Calculated properties

r2SCAN+rVV10 predicts that glassy ZnO-Ga2O3-In2O3-Al2O3 (22.6 mol% Ga2O3, 17.3 mol% In2O3 and 10.5 mol% Al2O3, balance ZnO) (remark: a learned potential made the glass) has a κ_min (Cahill-Pohl, 300 K) of 0.96 W/m-K, a κ_min (Cahill-Pohl, high-T limit) of 1.1 W/m-K, a longitudinal sound speed cL of 5.22 km s⁻¹ and a S-wave velocity of 2.63 km s⁻¹.
HSE06 with spin–orbit coupling predicts that electrons in AgScF4 in P21/c has a maximum power factor divided by relaxation time at 300 K of 3.3 ×10¹⁰ W/(m K² s), a maximum power factor divided by relaxation time at 600 K of 9.2 ×10¹⁰ W/(m K² s) and a maximum power factor divided by relaxation time at 900 K of 16 ×10¹⁰ W/(m K² s).
r2SCAN+rVV10 predicts that La3FeBi in R3m has a spectral position of the reflectivity minimum of 490 nm and a R_min at the reflectivity dip of 44 %.
optPBE-vdW gives orthorhombic CoPt3 in No. 65 (remark: doubtful) a magnetocrystalline anisotropy energy (MAE, easy axis positive) of 0.060 meV per atom and a magnetocrystalline anisotropy constant K (K > 0 for an easy axis) of 0.681 MJ/m³. Measurements on CoPt3 (phase not stated) find a magnetic anisotropy constant of 0.38 MJ/m³ (uniaxial perpendicular Ku, polycrystalline MBE film grown on silica at 300 C).
PBEsol gives the monoclinic SnTaNbO6 (010) surface in No. 8 (thickness t = 5.8 Å) a calculated energy band gap of 2.67 eV.
r2SCAN gives monoclinic SrRuSi2 in No. 11 a Sr-site Vzz of -0.64 ×10²¹ V/m², an asymmetry parameter η of the Sr EFG tensor of 0.61, a magnitude of e²qQ/h at the Sr site of 4.73 MHz, a highest zero-field quadrupole resonance frequency of the Sr nuclei of 0.763 MHz, a Ru-site Vzz of 3.61 ×10²¹ V/m² and an asymmetry parameter η of the Ru EFG tensor of 0.37.
Boltzmann equation in r2SCAN, with Li's mass set to 1 predicts that hexagonal LiNbO2 in No. 194 (temperature: 300, mass of: Li, mass: 1.0) has an orientation-averaged phonon thermal conductivity at 300 K from the Boltzmann transport equation using r²SCAN and a modified mass for one element of 60.33 W/m-K, a lattice thermal conductivity along the most conductive direction at 300 K (BTE, r2SCAN, atomic mass of one element changed) of 82.27 W/m-K, a κ_lat along the lowest-conductivity axis (T = 300 K, BTE, r²SCAN, mass of one atomic species changed) of 16.44 W/m-K, a r2SCAN-BTE phonon thermal conductivity anisotropy factor (highest/lowest direction) at 300 K after changing the atomic mass of one element of 5.00, a direction-averaged κL at 300 K without isotope scattering (r2SCAN phonon BTE, modified atomic mass for one element) of 60.44 W/m-K and an average phonon linewidth-to-frequency ratio at 300 K from the r2SCAN Boltzmann transport equation with the mass of one element modified of 0.91 %.
r2SCAN predicts that triclinic K4PbO4 in No. 2 has a ν of the strongest IR band of 497 cm-1, a maximum IR mode intensity of 502 km/mol, an IR intensity summed over all modes of 3028 km/mol and a highest polar longitudinal optical phonon frequency of 582 cm-1.
r2SCAN predicts that monoclinic Mg7Pd2Zn2 in No. 12 has a mean Bader charge on magnesium atoms of 1.39 e, a mean Bader charge on palladium atoms of -3.34 e and a mean Bader charge on zinc atoms of -1.53 e.
r2SCAN+U gives triclinic MgMnP2O7 in No. 2 an electron effective mass along a direction 16° from [10−1] of 0.55 m_e, an electron effective mass along a direction 20° from [101] of 0.60 m_e and an electron effective mass at 18° from the normal to the ac plane of 0.63 m_e.
PET-OMAD-S (machine-learned potential) predicts that FeSi-type CoSi (remark: without LO-TO splitting) has a highest-frequency Γ mode without LO–TO splitting of 434 cm-1. As measured, CoSi (P213) has a highest zone-centre phonon of 423.4 cm⁻¹ (B20 cubic, single crystal, 40 K, inelastic neutron scattering).
r2SCAN predicts that orthorhombic ZrPtBe in No. 62 has a total magnetic moment per atom of 0.00 μ_B/atom.